r2SCAN+U run on Ag2Ni2Mn3FePd2(PO4)6 in C2 finished: bulk modulus B = 128 GPa
optB88-vdW run on palladium monogermanide in P63/mmc, hexagonal finished: bulk modulus B = 111 GPa
DFT-PBEsol run on barium platinate in Cmcm, orthorhombic finished: bulk modulus B = 156 GPa
DFT (r2SCAN) run on Al5CuY6 in Cmmm, orthorhombic finished: bulk modulus B = 67 GPa
r2SCAN+rVV10 run on beta-AuSe in C2/m finished: bulk modulus B = 33 GPa
GFN1-xTB (tight binding) run on Pd8Al in I4/mmm finished: bulk modulus B = 138 GPa
r2SCAN+U run on MoVF6 in R-3, rhombohedral finished: bulk modulus B = 31 GPa
DFT (r2SCAN) run on In9Cd5Ni21Sb7 in P3, trigonal finished: bulk modulus B = 114 GPa
DFT (r2SCAN) run on NiCoP2 in Pmc21, orthorhombic finished: bulk modulus B = 169 GPa
MACE-MPA-0 (machine-learned potential) run on PbSnSc6S in P3m1, trigonal finished: bulk modulus B = 66 GPa
DFT (r2SCAN) run on marcasite chromium diantimonide finished: bulk modulus B = 67 GPa; vs experiment: CrSb2 (I4/mcm): bulk modulus = 77 GPa (synchrotron powder XRD in a diamond anvil cell)
DFT (r2SCAN) run on W3Ni2SrBa6O18 in P-3m1, trigonal finished: bulk modulus B = 118 GPa
r2SCAN+rVV10 run on ThLa2O4Te in P4/mmm, tetragonal finished: bulk modulus B = 102 GPa
DFT-PBEsol run on IrCuAl2 in Fm-3m finished: bulk modulus B = 185 GPa
DFT (r2SCAN) run on AlPt9La2 in Cmmm, orthorhombic finished: bulk modulus B = 184 GPa
DFT (r2SCAN) run on CuPd3Mg4 in R-3m, rhombohedral finished: bulk modulus B = 96 GPa
MACE-MPA-0 (machine-learned potential) run on Hg2Cd2SeTe3 in P3m1, trigonal finished: bulk modulus B = 34 GPa
DFT (r2SCAN) run on ReUB4 in Pmmm, orthorhombic finished: bulk modulus B = 224 GPa
DFT-PBE run on rock-salt NaF in Fm-3m finished: bulk modulus B = 45 GPa; vs experiment: bulk modulus = 46.4 GPa (villiaumite, static compression)
r2SCAN+rVV10 run on sodium amidoborane in Pbca, orthorhombic finished: bulk modulus B = 16 GPa
PET-OMat-S (machine-learned potential) run on Al3PdSr in I4mm, tetragonal finished: bulk modulus B = 67 GPa
r2SCAN+rVV10 run on Au8MgK6 in Immm, orthorhombic finished: bulk modulus B = 40 GPa
r2SCAN+rVV10 run on GaMgAg2Te4 in I-4, tetragonal finished: bulk modulus B = 46 GPa
DFT (r2SCAN) run on ZnInVO4F2 in Pna21 finished: bulk modulus B = 83 GPa